AlLi₅O₈Si₂ (C2, monoclinic)
functional: r2SCAN
me* along b: 0.53 mₑ
me* at 15° from [101]: 0.56 mₑ
me* at 24° from [101̄]: 0.59 mₑ

wurtzite GaN (P63mc), N vacancy
functional: r²SCAN with HSE06 band edges
remark: further charges may be stable
transition level ε(3+/+) measured from the VBM: 0.38 eV
transition level ε(3+/+) measured down from the CBM: 2.82 eV
transition level ε(+/0) measured from the VBM: 2.90 eV
transition level ε(+/0) measured down from the CBM: 0.30 eV
transition level ε(0/−) measured from the VBM: 3.10 eV
transition level ε(0/−) measured down from the CBM: 0.10 eV

CuPt₉Zr₂ (P4/mmm, tetragonal)
functional: r2SCAN
plasma frequency: 4.03 eV
root mean square (RMS) electron velocity on the Fermi surface: 3.60 ×10⁵ m/s
product of resistivity and mean free path: 11.9 ×10⁻¹⁶ Ω m²
lowest plasma frequency ωp: 3.46 eV
maximum Drude plasma frequency: 4.29 eV
ρ × λ (best axis): 10.4 ×10⁻¹⁶ Ω m²

alpha-GeTe, substitutional scandium impurity at the germanium site (Sc_Ge)
functional: HSE06
remark: further charges may be stable
transition level ε(+/0) measured from the VBM: 0.73 eV
transition level ε(+/0) measured down from the CBM: 0.00 eV

BiLu₂Sb (R3̄m, rhombohedral)
functional: r2SCAN
mass per unit volume: 9.780 g cm⁻³
average nearest-neighbor distance ⟨dNN⟩: 3.057 Å
lattice parameter a: 4.338 Å
lattice parameter c: 21.27 Å
mean distance between the lutetium site and the 6 closest atoms: 3.069 Å

C₂H₆N₄Se₂ (P2₁/c, monoclinic), +1% biaxial strain in the (001) plane
functional: rVV10
mean atomic volume: 11.5 Å³ per atom

Co₃S₄ (Fd3̄m, cubic)
functional: r²SCAN0
mean atomic volume: 15.7 Å³ per atom
observed: volume 14.91 Å³/atom (diffraction)

cubic Y2O3 (Ia-3), Ca on Y's site next to Ca on Y's site
functional: r2SCAN
metastable transition level ε(0/−) measured from the VBM: 0.17 eV
metastable transition level ε(−/2−) measured from the VBM: 0.51 eV